Computed values

Task: estimate the PBEsol+DMFT result for FeTa2 [P-3m1] (at 2.5 gigapascals).
Answer: γel 6.099 mJ/(mol K²)

Task: estimate the PBEsol+DMFT result for InVTiC [P-3m1].
Answer: γel 7.488 mJ/(mol K²)

Task: estimate the r²SCAN result for Ir2Y2La3 [C2/m].
Answer: E_above_hull 57 meV atom⁻¹, cohesive energy per atom 5.48 eV atom⁻¹, DOS at the Fermi level 0.83 per eV per atom, bare Sommerfeld coefficient 13.72 mJ/(mol K²), calculated density 7.94 g/cm³ and E_form (SOC) -0.567 eV atom⁻¹

Task: estimate the r²SCAN result for AlCd3Pt4 [P4/mmm].
Answer: E_above_hull 0.0 meV atom⁻¹, cohesive energy per atom 4.30 eV atom⁻¹, DOS at the Fermi level 0.26 per eV per atom, bare Sommerfeld coefficient 4.96 mJ/(mol K²), calculated density 14.55 g/cm³ and E_form (SOC) -0.569 eV atom⁻¹

Task: estimate the PBEsol+DMFT result for the (010) surface plane of Ni5Si [Cmmm] (15.3 Å slab).
Answer: γel 39.342 mJ/(mol K²)

Q: What does r²SCAN give for Co3Si4 [C2/m]?
A: The E_above_hull is 235 meV atom⁻¹, the cohesive energy per atom is 4.90 eV atom⁻¹, the DOS at the Fermi level is 0.59 per eV per atom, the bare Sommerfeld coefficient is 9.80 mJ/(mol K²) and the calculated density is 5.54 g/cm³.

Task: estimate the r²SCAN result for VRuP2 [Pmc21].
Answer: E_above_hull 55 meV atom⁻¹, cohesive energy per atom 5.17 eV atom⁻¹, DOS at the Fermi level 0.44 per eV per atom, bare Sommerfeld coefficient 4.20 mJ/(mol K²) and calculated density 6.60 g/cm³

Q: What does r²SCAN give for WNa2Te4O12 [C2/c]?
A: The vibrational contribution to the entropy at 50 K is 46 J/(mol K), the vibrational contribution to the entropy at 100 K is 133 J/(mol K), the vibrational contribution to the entropy at 200 K is 304 J/(mol K), the vibrational contribution to the entropy at 298 K is 441 J/(mol K), the vibrational contribution to the entropy at 600 K is 728 J/(mol K) and the vibrational contribution to the entropy at 1000 K is 960 J/(mol K).

Task: estimate the PBEsol+DMFT result for A15 V3Ge.
Answer: γel 24.120 mJ/(mol K²)
Measurements on it find a Sommerfeld coefficient of 32.32 mJ/(mol K²) (by relaxation calorimetry, on a polycrystal).

Q: What does r²SCAN give for ZnV [P2_1/m]?
A: The cohesive energy per atom is 3.09 eV atom⁻¹, the DOS at the Fermi level is 0.54 per eV per atom, the bare Sommerfeld coefficient is 2.56 mJ/(mol K²) and the calculated density is 6.99 g/cm³.

Q: What does r²SCAN give for NiPd2Pt [C2/m]?
A: The E_above_hull is 47 meV atom⁻¹, the cohesive energy per atom is 4.66 eV atom⁻¹, the DOS at the Fermi level is 0.87 per eV per atom, the bare Sommerfeld coefficient is 8.24 mJ/(mol K²), the calculated density is 13.68 g/cm³ and the E_form (SOC) is -0.022 eV atom⁻¹.

Task: estimate the r²SCAN+rVV10 result for SiAs2Te4 [R-3m].
Answer: E_above_hull 113 meV atom⁻¹, cohesive energy per atom 2.93 eV atom⁻¹, DOS at the Fermi level 0.03 per eV per atom, bare Sommerfeld coefficient 0.56 mJ/(mol K²), calculated density 6.09 g/cm³ and E_form (SOC) 0.072 eV atom⁻¹